DFT results

| Crystal | Symmetry | Functional | Result | lab value |
|---|---|---|---|---|
| B2 YAu | - | PBE | atomic volume 23.4 Å³/atom | volume 22.54 Å³/atom (diffraction) |
| ordered ThTeBr0.5Cl1.5 | Cm | HSE06 | computed lowest direct bandgap 2.04 eV | - |
| AgCuAl | F-43m | PET-OMat-S (machine-learned potential) | atomic volume 17.3 Å³/atom | - |
| DyNiB12 | F-43m | r²SCAN | crystallographic density Dx 5.25 g/cc; ΔE vs. competing phases 171 meV/atom; DOS at EF 0.14 per eV per atom | - |
| ordered Ta0.5Nb0.5Al | Fm-3m | PET-OMat-S (machine-learned potential) | wavenumber of the lowest-lying optical phonon at the Brillouin zone centre (negative if imaginary) 64.28 1/cm | - |
| lutetium oxide fluoride (LuOF) | P4/nmm | r²SCAN | crystallographic density Dx 8.84 g/cc; ΔE vs. competing phases 118 meV/atom | - |
| barium monoferrite (BaFe2O4) | P-31m | r²SCAN+U | maximum local moment m_max 3.64 μ_B; spontaneous magnetization 0.00 T; ferromagnetic stabilization energy relative to the lowest competing magnetic order -326.7 meV per magnetic atom | BaFe2O4 (Cmc21): ordered moment 4.58 μB (for Fe) |
| CsTl3I4 | Pm-3m | r²SCAN+rVV10 | formation energy from the elements -0.94 eV atom⁻¹ | - |